Simulation summary

compound & symmetry & observed & theory & result \\
\hline
cubic AlMg6O8 & Fm-3m, #225 & - & DFT (r2SCAN) & Curie temperature TC 73 K; mean-field ordering temperature 100 K; Weiss temperature θW 99 K; energy span of the magnon dispersion 661 meV \\
trigonal Cl9LiMn2Tl3 & P-3m1, #164 & - & DFT (r2SCAN) & Curie temperature TC 270 K; mean-field ordering temperature 493 K; Weiss temperature θW 493 K; energy span of the magnon dispersion 99 meV \\
monoclinic AsCNa2NiO7 & P21/m, #11 & - & r²SCAN+U & Curie temperature TC 20 K; mean-field ordering temperature 40 K; Weiss temperature θW 40 K; energy span of the magnon dispersion 39 meV; spin wave stiffness D 36 meV Å²; micromagnetic exchange constant 0.09 pJ/m \\
hollandite Cr4KO8 & - & Curie temperature 180 K & DFT (r2SCAN) & Curie temperature TC 516 K; mean-field ordering temperature 839 K; Weiss temperature θW 839 K; energy span of the magnon dispersion 297 meV \\